{"compound": "AgB12H12", "space_group": "P-1", "method": "HSE06 hybrid DFT", "sizes of the largest moments within atomic spheres (Ag) [μB]": 0.30}
{"compound": "Co₃La₄O₁₀", "space_group": "Fmm2", "method": "HSE06 hybrid DFT", "sizes of the largest moments within atomic spheres (Co) [μB]": 2.22}
{"compound": "PdMnRb₂Br₆", "space_group": "Fm3̄m", "method": "HSE06 hybrid DFT", "sizes of the largest moments within atomic spheres (Mn) [μB]": 4.38, "sizes of the largest moments within atomic spheres (Pd) [μB]": 1.12}
{"compound": "KLi3Cu4F12", "space_group": "C2/m", "method": "HSE06 hybrid DFT", "sizes of the largest moments within atomic spheres (Cu) [μB]": 0.82}
{"compound": "NiTi2O5", "space_group": "Cmcm", "method": "HSE06 hybrid DFT", "sizes of the largest moments within atomic spheres (Ni) [μB]": 1.69}
{"compound": "Mn3O5", "space_group": "P-1", "method": "HSE06 hybrid DFT", "sizes of the largest moments within atomic spheres (Mn) [μB]": 3.42}
{"compound": "KLiUBr6", "space_group": "P-31c", "method": "HSE06 hybrid DFT", "sizes of the largest moments within atomic spheres (U) [μB]": 1.94}
{"compound": "UK₂Rb₃S₆", "space_group": "C2/m", "method": "HSE06 hybrid DFT", "sizes of the largest moments within atomic spheres (U) [μB]": 0.27, "sizes of the largest moments within atomic spheres (S) [μB]": 0.23}
{"compound": "RhCo₂CsCl₈", "space_group": "R3̄", "method": "HSE06 hybrid DFT", "sizes of the largest moments within atomic spheres (Co) [μB]": 2.57}
{"compound": "Ba4AlP4", "space_group": "P42/nmc", "method": "HSE06 hybrid DFT", "sizes of the largest moments within atomic spheres (P) [μB]": 0.12}
{"compound": "K2UOs3O12", "space_group": "C2", "method": "HSE06 hybrid DFT", "sizes of the largest moments within atomic spheres (Os) [μB]": 1.11, "sizes of the largest moments within atomic spheres (O) [μB]": 0.19}
{"compound": "VTaO₄", "space_group": "P2₁/c", "method": "HSE06 hybrid DFT", "sizes of the largest moments within atomic spheres (V) [μB]": 1.56}
{"compound": "FeMnLa₂O₆", "space_group": "P1̄", "method": "HSE06 hybrid DFT", "sizes of the largest moments within atomic spheres (Fe) [μB]": 3.34, "sizes of the largest moments within atomic spheres (Mn) [μB]": 2.80}
{"compound": "FeCsBP₃O₁₁", "space_group": "Pnma", "method": "HSE06 hybrid DFT", "sizes of the largest moments within atomic spheres (Fe) [μB]": 4.12}
{"compound": "WVZn₂O₆", "space_group": "P2₁/c", "method": "HSE06 hybrid DFT", "sizes of the largest moments within atomic spheres (V) [μB]": 1.55, "sizes of the largest moments within atomic spheres (W) [μB]": 0.41}
{"compound": "Fe₇CoCaSr₇O₂₄", "space_group": "R3m", "method": "HSE06 hybrid DFT", "sizes of the largest moments within atomic spheres (Fe) [μB]": 3.52, "sizes of the largest moments within atomic spheres (Co) [μB]": 1.78}
{"compound": "Al₂MnAsO₈", "space_group": "Cmmm", "method": "HSE06 hybrid DFT", "sizes of the largest moments within atomic spheres (Mn) [μB]": 2.57, "sizes of the largest moments within atomic spheres (O) [μB]": 0.32}
{"compound": "Li₃VP₂O₈", "space_group": "P1̄", "method": "HSE06 hybrid DFT", "sizes of the largest moments within atomic spheres (V) [μB]": 1.55}
{"compound": "dolerophanite (Cu₂O₅S)", "method": "HSE06 hybrid DFT", "sizes of the largest moments within atomic spheres (Cu) [μB]": 0.75, "sizes of the largest moments within atomic spheres (O) [μB]": 0.15, "expt.": "ordered moment = 0.86 μB (monoclinic dolerophanite, for Cu, 1.5 K, neutron powder diffraction)"}
{"compound": "NaMnI3", "space_group": "P21/m", "method": "HSE06 hybrid DFT", "sizes of the largest moments within atomic spheres (Mn) [μB]": 4.61}
{"compound": "TlCu2MnCl8", "space_group": "P-1", "method": "HSE06 hybrid DFT", "sizes of the largest moments within atomic spheres (Mn) [μB]": 3.73, "sizes of the largest moments within atomic spheres (Cu) [μB]": 0.67, "sizes of the largest moments within atomic spheres (Cl) [μB]": 0.14}
{"compound": "NbCs₂I₂Cl₄", "space_group": "I4/mmm", "method": "HSE06 hybrid DFT", "sizes of the largest moments within atomic spheres (Nb) [μB]": 0.64}
{"compound": "RhNiCdF₆", "space_group": "P3̄1c", "method": "HSE06 hybrid DFT", "sizes of the largest moments within atomic spheres (Ni) [μB]": 1.76, "sizes of the largest moments within atomic spheres (Rh) [μB]": 0.71}
{"compound": "FeZnSi₄O₁₀", "space_group": "P4/ncc", "method": "HSE06 hybrid DFT", "sizes of the largest moments within atomic spheres (Fe) [μB]": 3.49}